cotunnite (lead(II) chloride) / r2SCAN+rVV10 / mean onsite force constant of the lead atoms: 55 N/m / mean onsite force constant of the chlorine atoms: 49 N/m
Zr5CuIn4 (P4/mmm) / r²SCAN / imaginary part of the interband dielectric function at 0.5 eV: 66 / imaginary part of the interband dielectric function at 0.75 eV: 47 / imaginary part of the interband dielectric function at 1 eV: 34 / imaginary part of the interband dielectric function at 1.25 eV: 23 / imaginary part of the interband dielectric function at 1.5 eV: 17 / imaginary part of the interband dielectric function at 2 eV: 16
Sc2Ge0.5Si1.5O7 (C2/m), random solid solution / HSE06 / calculated band gap with SOC: 6.41 eV / calculated minimum direct band gap: 6.59 eV / calculated band gap bowing parameter: 0.08 eV
Zr3AgAu5Al3 (Imm2) / EAM (force field) (remark: without LO-TO splitting) / highest-frequency Γ mode without LO–TO splitting: 204 cm-1
Sm7Mo7O30 (P-1) / r2SCAN+U / G: 61 GPa / E-modulus: 161 GPa
Y8Ru3Au2 (Cmmm), Ru-99 Moessbauer spectrometry / r²SCAN / site-averaged isomer shift δ_IS (rel. to Ru metal): 0.07 mm/s
AlTe (aluminum monotelluride) (P63/mmc) / PBEsol, with the gap widened to HSE06's / electronic part of the relative permittivity after widening the bandgap to that of HSE06: 7.3 / static dielectric constant with the band gap corrected to the HSE06 value: 8.8
Y4Fe2InGe4 (C2/m) / r²SCAN / spontaneous magnetization: 0.26 T / spin polarization at E_F: -26 %
crystalline TaWN2–a-Al2O3 interface / r2SCAN with HSE06 band edges (remark: a learned potential made the glass; doubtful) / p-type Schottky barrier: 3.171 eV
O'3-sodium nickelate (C2/m) / r2SCAN+U / G: 80.6 GPa / E-modulus: 199 GPa / Poisson's coefficient ν: 0.24 / density: 4.80 g/cm^3 / bulk modulus B: 123 GPa / A_U: 0.40; vs measured: density 4.72 g/cm³ (monoclinic low-temperature form), bulk modulus 119.6 GPa (monoclinic Jahn-Teller distorted layered, 290 K, high-pressure neutron powder diffraction)
Na3YBr6 (sodium yttrium bromide) (P21/c) / r²SCAN / volume: 29.6 Å³/atom
tetragonal CsAuBr3 perovskite (I4/mmm) / HSE06 / calculated minimum direct band gap: 0.78 eV / calculated band gap with SOC: 0.73 eV / calculated lowest direct bandgap including spin-orbit interaction: 0.77 eV; vs measured: band gap 1.6 eV (optical measurement), optical gap 1.6 eV (distorted perovskite, optical reflectivity)
LuFe4Ge2 (P42/mnm) / r²SCAN / density: 8.70 g/cm^3
YAgCl4 (P2/m) / r2SCAN+rVV10 / electron m* (∥ b): 0.52 mₑ / m_e*[100]: 6.6 mₑ
La3Rh4Si4 (I-43m) / r²SCAN / volume: 19.6 Å³/atom
antiperovskite Mg3AsN (Pm-3m) / r²SCAN / magnetic moment: 0.00 μB/atom